Task: estimate the harmonic phonons in HSE06 (with PBEsol+U's Born charges) result for CuV₂O₆ (space group P1̄).
Answer: HSE06 vibrational entropy S_vib at 298 K 168.3 J/(mol K), harmonic vibrational specific heat C_v at T = 298 K calculated with HSE06 160.2 J/(mol K), ω_upper/ω_lower of the lowest phonon gap (HSE06, 1 if none) 1.04, HSE06 hybrid-functional frequency of the top Gamma-point mode excluding the LO shift 1041 cm⁻¹, largest imaginary phonon frequency (HSE06, given as negative, 0 if none) 0 cm⁻¹ and HSE06 frequency of the softest zone-centre optic mode (negative when imaginary) 95 cm⁻¹
In the lab, CuV2O6 (P-1) shows a heat capacity of 175.1 J/(mol K) (powder, 320 K, DSC).

Task: estimate the harmonic phonons in HSE06 (as a correction to r²SCAN's) result for hexagonal InGaO₃.
Answer: HSE06 vibrational entropy S_vib at 298 K 92.5 J/(mol K), harmonic vibrational specific heat C_v at T = 298 K calculated with HSE06 95.0 J/(mol K), ω_upper/ω_lower of the lowest phonon gap (HSE06, 1 if none) 1, HSE06 hybrid-functional frequency of the top Gamma-point mode excluding the LO shift 679 cm⁻¹, largest imaginary phonon frequency (HSE06, given as negative, 0 if none) 0 cm⁻¹ and HSE06 frequency of the softest zone-centre optic mode (negative when imaginary) 87 cm⁻¹